## BCs3N2 (P21/c)
r²SCAN+rVV10 results
enthalpy of formation: -0.58 eV per atom

## VF3 (R-3c)
r²SCAN+U results
enthalpy of formation: -3.19 eV per atom
expt.: formation enthalpy -319 kcal/mol, or -3.46 eV/atom (298 K)

## Th5Sn3 intermetallic (I4/mcm)
PBE results
enthalpy of formation: -0.44 eV per atom
expt.: Th5Sn3 (P63/mcm): formation enthalpy -510.4 kJ/mol, or -0.6612 eV/atom (298 K, direct synthesis calorimetry)

## Ho2LuScS6 (holmium lutetium scandium sulfide) (R3)
r²SCAN+rVV10 results
enthalpy of formation: -2.32 eV per atom

## IrTeCl (P42/mmc)
r²SCAN+rVV10 results
enthalpy of formation: -0.42 eV per atom

## Ca4TiSn3O12 (R3)
HSE06 results
enthalpy of formation: -2.52 eV per atom

## Ca2V2O7 (calcium pyrovanadate) (C2/m)
r2SCAN results
enthalpy of formation: -3.02 eV per atom
expt.: Ca2V2O7 (P-1): formation enthalpy -3088.6 kJ/mol (298 K)

## CsLuTi2O6 (cesium lutetium titanium oxide) (Amm2)
PBEsol results
remark: doubtful: it includes the strain energy of another functional's geometry
enthalpy of formation: -2.91 eV per atom